[r2SCAN meta-GGA] TeZn [R3m, No. 160] (remark: without LO-TO splitting): highest zone-center phonon frequency = 198 cm-1; vs experiment: TeZn (F-43m): highest zone-centre phonon = 176.8 cm⁻¹ (inelastic neutron scattering at room temperature)
[r²SCAN+U+rVV10 and HSE06] CoMnO₄ [Pmc2₁, No. 26]: static dielectric constant = 13.1
[r2SCAN meta-GGA] Pd2AuSn4 [R-3m]: states at the Fermi level = 0.34 per eV per atom
[HSE06 hybrid DFT] Cu₄Nb [I4/m, No. 87]: formation energy = 0.18 eV/atom
[HSE06 hybrid DFT] NaLi2PuCl8 [P-1]: theoretical least direct gap = 1.29 eV
[PET-OMat-S (machine-learned potential)] BaInPd [P2₁3, No. 198]: lowest optical phonon at the zone centre (negative if imaginary) = 33.42 cm⁻¹
[HSE06 hybrid DFT] AlMnTe [F4̄3m, No. 216] (remark: not the ground state): net magnetic moment = 1.44 μB/atom
[r2SCAN meta-GGA] Zn2SiSe4 [I-42m]: mean Bader basin volume (Zn) = 14.7 Å³, mean Bader basin volume (Si) = 8.5 Å³, mean Bader basin volume (Se) = 32.5 Å³
[r2SCAN meta-GGA] ZnGa2SiAs4 [I-42m]: strongest infrared line = 385 cm-1, strongest infrared line's intensity = 434 km/mol, total infrared intensity = 1516 km/mol, highest polar longitudinal frequency = 392 cm-1
[r2SCAN meta-GGA] Ir₃La₂P₄Ti [P4̄m2, No. 115]: electrons per atom (filled shells, La 5d) = 2.3, band centre from the Fermi level (filled shells, La 5d) = -3.25 eV, electrons per atom (filled shells, La 4f) = 0.2, band centre from the Fermi level (filled shells, La 4f) = -2.08 eV, electrons per atom (filled shells, Ti 3d) = 2.9, band centre from the Fermi level (filled shells, Ti 3d) = -2.14 eV
[r2SCAN meta-GGA] Ba5Ti2N6 [P-1]: hole mass (at 24° from the normal to the bc plane) = 2.9 m_e, hole mass (at 33° from b) = 3.9 m_e, hole mass (at 30° from the normal to the ab plane) = 6.1 m_e
[r²SCAN+U] CuFeMg₁₄O₁₆ [Pmmm, No. 47]: states at the Fermi level per eV per atom of its element (Cu 3d) = 1.15, states at the Fermi level per eV per atom of its element (Fe 3d) = 1.24, states at the Fermi level per eV per atom of its element (O 2p) = 0.049